Computed values

## AgAu2In2Pd3 [C222, no. 21]
PBEsol results
lowest zone-center optical phonon frequency (negative if imaginary): 51.63 1/cm

## Ag2Cu3Ta [P4mm, no. 99], P = 8 GPa
r2SCAN results
lowest zone-center optical phonon frequency (negative if imaginary): 80.96 1/cm

## Heusler Co2GaMn, uniaxially strained by +1.5% along [111]
PET-OMat-S (machine-learned potential) results
lowest zone-center optical phonon frequency (negative if imaginary): 213.7 1/cm

## Cu4InNb [F-43m, no. 216]
HSE06 results
lowest zone-center optical phonon frequency (negative if imaginary): 91.31 1/cm

## Mg3S4Te2Zn3 [P3m1, no. 156]
r2SCAN results
lowest zone-center optical phonon frequency (negative if imaginary): 26.80 1/cm
average lattice thermal conductivity at 300 K: 5.591 W m⁻¹ K⁻¹
basal-plane (⊥ c) lattice thermal conductivity at T = 300 K: 6.680 W m⁻¹ K⁻¹
average lattice thermal conductivity of the isotopically pure crystal at 300 K: 5.777 W m⁻¹ K⁻¹

## HgMg2S6Zn3 [P3m1, no. 156]
r2SCAN results
lowest zone-center optical phonon frequency (negative if imaginary): 24.60 1/cm
average lattice thermal conductivity at 300 K: 3.624 W m⁻¹ K⁻¹
basal-plane (⊥ c) lattice thermal conductivity at T = 300 K: 5.060 W m⁻¹ K⁻¹
average lattice thermal conductivity of the isotopically pure crystal at 300 K: 3.781 W m⁻¹ K⁻¹

## γ-N4Si3, uniaxially strained by +1.5% along [111]
PBEsol results
lowest zone-center optical phonon frequency (negative if imaginary): 303.0 1/cm
average lattice thermal conductivity at 300 K: 105.5 W m⁻¹ K⁻¹
basal-plane (⊥ c) lattice thermal conductivity at T = 300 K: 105.1 W m⁻¹ K⁻¹
c-axis lattice thermal conductivity at 300 K: 106.2 W m⁻¹ K⁻¹
average lattice thermal conductivity of the isotopically pure crystal at 300 K: 108.4 W m⁻¹ K⁻¹
experiment: unstrained N4Si3 (P63/m): thermal conductivity = 30 W/(m K) (ceramic, hot-pressed with sintering aids), thermal conductivity = 69 W/(m K) (in the basal plane, 300 K); unstrained N4Si3 (β, P63/m): thermal conductivity = 180 W/(m K) (along c, individual grain in sintered ceramic, thermoreflectance microscopy)

## Br2Cl4Cs2Pb [I4/mmm, no. 139]
HSE06 results
lowest zone-center optical phonon frequency (negative if imaginary): 23.17 1/cm

## AgGa2Pd2Sc [P-3m1, no. 164]
PET-OMat-S (machine-learned potential) results
lowest zone-center optical phonon frequency (negative if imaginary): 56.42 1/cm

## CSi3Sn2 [Imm2, no. 44]
r2SCAN results
lowest zone-center optical phonon frequency (negative if imaginary): 65.29 1/cm

## Cu2In [Cmcm, no. 63], +1.5% biaxial strain parallel to (001)
PBEsol results
lowest zone-center optical phonon frequency (negative if imaginary): 73.61 1/cm

## Ti2NiAl8 [P4/mmm]
HSE06 results
lowest zone-center optical phonon frequency (negative if imaginary): 133.2 1/cm

## CTaZr [P31m, no. 157]
PBEsol results
lowest zone-center optical phonon frequency (negative if imaginary): 96.03 1/cm
basal-plane resistivity due to electron-phonon scattering at 300 K: 104.3 micro-ohm cm
phonon-limited resistivity along the c axis at 300 K: 93.12 micro-ohm cm
electron-phonon coupling parameter: 0.566
mean free path of electrons at 300 K: 2.398 nm

## MgPZn [C2/m, no. 12]
PET-OMat-S (machine-learned potential) results
lowest zone-center optical phonon frequency (negative if imaginary): 72.71 1/cm

## V3Al [P4/mmm], -1.6% biaxial strain in the (100) plane
r2SCAN results
lowest zone-center optical phonon frequency (negative if imaginary): 184.7 1/cm

## Pt3Al [Pm-3m], -2.4% biaxial strain in the (001) plane
PBEsol results
lowest zone-center optical phonon frequency (negative if imaginary): 104.8 1/cm